DFT results

Zr3RuZn2 in P-3m1 / r²SCAN / width of the photon-energy range with hyperbolic dispersion 0.00 eV / average interband contribution to Im(ε) in the 800–2500 nm range 43
PdGaTeO6 in No. 15, for T = 600 K / r²SCAN / κ_L 5.9 W m-1 K-1 / lattice thermal conductivity without isotope scattering 5.9 W m-1 K-1 / polycrystalline lattice thermal conductivity (100 nm grain size) 4.4 W m-1 K-1 / lattice contribution to the thermal diffusivity 1.7 mm²/s / volumetric heat capacity at constant volume 3.46 MJ/(m³ K) / mode-heat-capacity-weighted average anharmonic linewidth as a percentage of frequency 2.6
CaMg8Ir4 in I4/mmm / r²SCAN / 5d orbital population per Ir atom (occupied states) 8.7 / mean energy of the filled iridium 5d states measured from the Fermi level -2.17 eV
Ge/GaP0.125As0.875, coherently strained to (110)-oriented Ge / HSE06 with spin–orbit coupling (remark: this method failed a lab check: barrier for electrons) / ΔE_c (GaP0.125As0.875 relative to Ge) 0.054 eV
CrMnRuSi in No. 216 / r²SCAN / real dielectric function ε_1(633 nm) 14 / ε″(633 nm) 20
scandium molybdate (Sc2Mo3O12) in No. 60, point defect V_{O}, Wyckoff position 8d at (0.24, 0.32, 0.49) / r2SCAN with HSE06 band edges (remark: further charges may be stable) / emission FWHM at 300 K for hole capture in charge state +1 0.70 eV
Sr2ZnGaAsO3 in No. 129 / r²SCAN / average volume per atom 15.7 Å3/atom
KInSe2 in I-42d / evGW0 / calculated E_g 2.94 eV [lab value: KInSe2 (C2/c): band gap = 2.71 eV (film, UV/visible spectroscopy)]
ceria (CeO2) in Fm-3m, interstitial Co / r2SCAN with HSE06 band edges (remark: further charges may be stable) / zero-phonon line (ZPL) for electron capture at q = +3 2.77 eV / relaxation energy for electron capture in charge state +3 0.96 eV / mean phonon energy of the q → q − 1 electron-capture transition with q = +3 43 meV / lower-bound estimate of the Huang–Rhys parameter S for electron trapping in charge state +3 22.4 / classical nonradiative multiphonon (NMP) barrier for electron capture in charge state +3 0.85 eV / peak emission energy E_em for electron capture at charge +3 (if radiative) 1.80 eV
Sc6HfZr2 in No. 12 / r²SCAN / normalized volume derivative of the magnetic moment, (V/M)(dM/dV) 0.67 / bulk modulus (K) 66.9 GPa
amorphous Be0.9Si0.1O1.1 on Si / dielectric-dependent PBE0 (remark: a learned potential made the glass; this method failed its lab check) / calculated insulator band gap 8.483 eV
Mo2NiRh9 in P-1 / r²SCAN / abs(C_Q) for Ni 7.74 MHz / highest Ni NQR frequency 4.17 MHz
MgPt4P6 in C2/c / r²SCAN / Pt 5d PDOS at E_F (states/eV/Pt atom) 0.029 / P 3p PDOS at E_F (states/eV/P atom) 0.084
Zr4IrCu in No. 97 / r²SCAN / closest Ir–Cu contact distance 2.67 angstrom / closest Zr–Cu contact distance 2.81 angstrom
Fe3Co2Al3 in No. 160 / r²SCAN / E_f -0.25 eV/atom
VO(PO4) in P4/n, Nd on V's site / r2SCAN+rVV10 with HSE06 band edges / number of unpaired electrons outside 4f shells in charge state +2 0.00 / number of unpaired electrons outside 4f shells in charge state 0 0.00 / number of unpaired electrons outside 4f shells in charge state -1 1 / number of unpaired electrons outside 4f shells in charge state -2 0.00